Mg6NiCoO8 (P4/mmm) by r²SCAN+U -> shear elastic modulus 124 GPa, modulus of elasticity 301 GPa, negative ratio of transverse to axial strain 0.21, calculated density 4.36 g/cm³, bulk modulus under hydrostatic loading 175 GPa, A^U 0.06
KGaGeS4 (P21) by r²SCAN+rVV10 -> occupied Ge 4s band centre relative to the VBM -9.66 eV, Ge 4p PDOS per atom integrated over occupied states 2.2, S 3p PDOS per atom integrated over occupied states 4.7, occupied S 3p band centre relative to the VBM -1.91 eV
Si5H8Cl4 (I-4) by r²SCAN+rVV10 -> principal EFG component Vzz at the Cl site 19.0 ×10²¹ V/m², ηQ(Cl) 0.14, modulus of the chlorine nuclear quadrupole coupling e²Qq/h 37.6 MHz, position of the highest-frequency peak in the chlorine NQR spectrum 18.9 MHz
CuO (C2/c) by r²SCAN+U -> mean atomic volume 10 Å^3/atom [measured: CuO (Cc): volume = 10.16 Å³/atom (diffraction)]